At the hybrid DFT (HSE06) level, Cd₃MgSe₅TeZn₂ [Cm, #8] (shear strain of +2.25% between the [100] and [010] directions) shows a theoretical smallest valence-to-conduction band gap at the same k-point of 1.852 eV, a ΔE vs. the undeformed cell of 0.619 meV atom⁻¹ and a τ_shear of 0.322 GPa.

According to r²SCAN with HSE06 band edges, LaSi₂ on top of InGaP₂(001) (remark: this method failed a lab check: a barrier's change between two contacts on one III–V crystal; this method failed a lab check: a barrier's change between two nitrides or other such compounds on Si or Ge) has an electron Schottky barrier of 0.76 eV and a hole Schottky barrier of 0.97 eV.

According to DFT (r2SCAN), AsGa₃InP₃ [R3m, #160] (remark: without LO-TO splitting) has a maximum zone-center phonon frequency (no LO-TO splitting) of 374 cm^-1.

According to r²SCAN+rVV10, USnTe [P4/nmm] has a volume of 28.3 Å³/atom. In the lab, USnTe (P4/nmm) shows a volume of 27.61 Å³/atom (diffraction).

According to DFT (r2SCAN), Al₂As₂Ca [R3̄m, #166] has a largest eigenvalue of κ_lat (r2SCAN, phonon BTE, T = 300 K) of 14.77 W m⁻¹ K⁻¹.

At the DFT (r2SCAN) level, HfMoSn₄ [I4/mcm, #140] shows a mean Bader atomic volume of hafnium of 16.4 Å3, a mean Bader atomic volume of molybdenum of 18.6 Å3 and a mean Bader atomic volume of tin of 25.2 Å3.

At the DFT (r2SCAN) level, CuScY₂ [Imm2, #44] shows a net spin moment of 0.00 μB per atom.

At the r²SCAN+rVV10 level, Br₇Na₃Nb [Cm, #8] shows an energy above hull (E_hull) of 93 meV atom⁻¹, an atomization energy per atom of 3.24 eV per atom and a crystal density of 3.28 g/cm³.

According to DFT (r2SCAN), HfP₆Y₅ [C2/m, #12] has a σ_abs/V for a small spherical nanoparticle in water at λ = 400–700 nm of 12 μm²/μm³ and a σ_abs/V for a small spherical nanoparticle in water at λ = 700–1350 nm of 5.1 μm²/μm³.

According to hybrid DFT (HSE06), Co₅Mn₂ [C2/m, #12] has a theoretical band gap of 0.00 eV.

According to r²SCAN with HSE06 band edges, Sc3RuC4 on 6H-SiC(000-1) (remark: this method failed its lab check) has an electron Schottky barrier of 0.73 eV and a hole Schottky barrier of 2.18 eV.

According to DFT (r2SCAN), Al2CS [I-42d] (at 300 K) has a median free path of the heat carriers of 130 nm, a v_median of heat-carrying phonons of 4.4 km/s and a median heat-carrier lifetime of 26 ps.

At the r²SCAN+rVV10 level, the Mo(110)–baddeleyite-structured ZrO₂(111) interface (remark: this method failed a lab check: a work of adhesion's change between two substrates) shows an ideal work of separation (W_sep) of 1.85 J/m², an interfacial work of adhesion (bounded above by 2γ of the metal) of 1.85 J/m² and an equilibrium wetting angle θ_eq of 117 °.

According to DFT (r2SCAN), CuGa₄PtSc₂ [Amm2, #38] has a 44 component of the elastic stiffness tensor in Voigt notation of 52.9 GPa, a 55 component of the elastic stiffness tensor in Voigt notation of 78.3 GPa and a 66 component of the elastic stiffness tensor in Voigt notation of 97.1 GPa.

According to r²SCAN+rVV10 and r²SCAN, As₂BaCaMg [Cmc2₁, #36] has a maximum e_33 over all directions of 0.60 C m⁻², a maximum longitudinal piezoelectric strain coefficient of 13.1 pC/N, a maximum shear piezoelectric charge constant of 20.3 pC/N, an absolute value of the hydrostatic piezoelectric charge coefficient of 4.3 pC/N, a max. longitudinal piezo voltage constant g of 76.7 mV m/N and a maximum thickness-mode electromechanical coupling coefficient k_t² of 3.5 %.

According to DFT (r2SCAN), olivine-type GeNaO₄Y has a highest phonon frequency ω_max of 854 cm^-1, a highest zone-center longitudinal optical phonon frequency of 854 cm^-1, a mean vibrational frequency of 350 cm^-1, a Debye temperature θ_D from the average phonon frequency of 671 K, a largest gap in the vibrational density of states (VDOS) of 105 cm^-1 and a zero-point vibrational energy of 65.1 meV atom⁻¹.

At the DFT (r2SCAN) level, LaPRh₂ [Cmmm, #65] shows a modulus of rigidity of 61.7 GPa, a tensile modulus of 162 GPa, a Poisson's ratio of 0.32, a crystal density of 8.49 g/cm³, a bulk modulus −V(∂P/∂V) of 147 GPa and a universal elastic anisotropy index of 0.17.

At the DFT (r2SCAN) level, SrBePF [P4/nmm] shows a 11 component of the elastic stiffness tensor in Voigt notation of 149 GPa, a 12 component of the elastic stiffness tensor in Voigt notation of 35.5 GPa, a 13 component of the elastic stiffness tensor in Voigt notation of 46.0 GPa, a 33 component of the elastic stiffness tensor in Voigt notation of 113 GPa, a 44 component of the elastic stiffness tensor in Voigt notation of 50.3 GPa and a 66 component of the elastic stiffness tensor in Voigt notation of 40.2 GPa.

According to r²SCAN+rVV10, AcGeRbSe₄ [P2₁/m, #11] has a rubidium electric field gradient (V_zz) of 2.24 ×10²¹ V/m², an EFG asymmetry parameter η at the Rb site of 0.77, a Rb NQCC (absolute value) of 7.23 MHz, a highest NQR transition frequency for Rb of 3.96 MHz, an actinium electric field gradient (V_zz) of -17.7 ×10²¹ V/m² and an EFG asymmetry parameter η at the Ac site of 0.75.

According to optB88-vdW+U, Co3IrSb4TeSe3 [R3] has an effective mass of electrons of 1.54 m_0.

According to DFT (r2SCAN), AlFeMnPt [F4̄3m, #216] has a μ_Fe of 2.35 μB, a μ_Pt of 0.16 μB and a μ_Al of -0.08 μB.

According to r²SCAN+rVV10 shifted to the HSE06 gap, BHSe [C2/m, #12] has a refractive index in the long-wavelength limit of 2.14, an electronic dielectric constant of 4.58, a RI at 589 nm of 2.20, a double refraction at long wavelengths of 0.363, a birefringence at a wavelength of 589 nm of 0.405 and an Abbe number of 26.

At the HSE06+SOC level, Sr8P5F [I-4] shows an undoped a-axis Seebeck coefficient at 900 K of -116 μV K⁻¹ and a thermopower S (undoped, c direction, 900 K) of -744 μV K⁻¹.

At the PET-OMat-S (machine-learned potential) level, a neutral tellurium antisite on the platinum site (next to 3 Se and 3 Te) in PtSeTe [P3̄m1, #164] (pure-element reservoirs, 36-atom supercell) (remark: doubtful: it includes the strain energy of another functional's geometry) shows an energy of formation of 2.06 eV.

According to HSE06+SOC, ZnSe/In0.4375Ga0.5625As0.3125P0.6875 on Ge(110) (remark: this method failed a lab check: barrier for electrons) has an E_c(In₀.₄₃₇₅Ga₀.₅₆₂₅As₀.₃₁₂₅P₀.₆₈₇₅) - E_c(ZnSe) of -0.022 eV.

At the DFT (r2SCAN) level, CuGe₂Hf₂ [P4/mbm, #127] shows a min. mode Gruneisen parameter at Γ (wavenumbers over 50 cm⁻¹) of 1.29, a Grüneisen parameter γ of the highest Γ-point mode of 1.49, a pressure coefficient of the highest zone-center phonon frequency of 3.09 cm⁻¹ per GPa, an ω_max(Γ) without LO-TO splitting of 291 cm^-1, a Raman pressure coefficient ∂ω/∂p (highest-frequency Raman line) of 3.09 cm⁻¹ per GPa and a bulk modulus B under hydrostatic conditions of 141 GPa.

According to DFT (r2SCAN), the (101) surface of TiCo4Al3 [I4/mmm] has an E_surf of 2.68 J/m².

At the hybrid DFT (HSE06) level, Al₃CNi₈ [P422, #89] shows an electronic DOS in a window of about ±0.4 eV centered on the Fermi energy of 0.370 states/eV per atom.

At the hybrid DFT (HSE06) level, GeNaSb [P6₃mc, #186] (-1% biaxial strain parallel to (0001)) shows a theoretical smallest valence-to-conduction band gap at the same k-point of 1.247 eV, a ΔE vs. the undeformed cell of 1.528 meV atom⁻¹ and a half-trace of the in-plane stress tensor (compression negative) of -0.899 GPa.

According to DFT (r2SCAN), GaLa₂P₃Pd₄ [P4̄m2, #115] has an unscreened plasma frequency of 3.98 eV, an rms Fermi velocity ⟨v_F²⟩^(1/2) of 5.32 ×10⁵ m/s, a figure of merit ρ_0λ of 17.2 ×10⁻¹⁶ Ω m², a ħω_p,min of 3.19 eV, a Drude plasma energy (maximum over directions) of 4.32 eV and a resistivity × MFP along the best axis of 14.7 ×10⁻¹⁶ Ω m².

At the DFT-PBEsol level, Al₂BaO₇Sb₂ [R32, #155] (uniaxial strain ∥ [112̄0]: +1.2%) shows a volume of 17.1 Å³/atom.

At the DFT (r2SCAN) level, Hf₆PtTe₂ [P6̄2m, #189] shows a 11 component of the elastic stiffness tensor in Voigt notation of 217 GPa, a 12 component of the elastic stiffness tensor in Voigt notation of 97.4 GPa, a 13 component of the elastic stiffness tensor in Voigt notation of 100 GPa, a 33 component of the elastic stiffness tensor in Voigt notation of 194 GPa and a 44 component of the elastic stiffness tensor in Voigt notation of 67.4 GPa.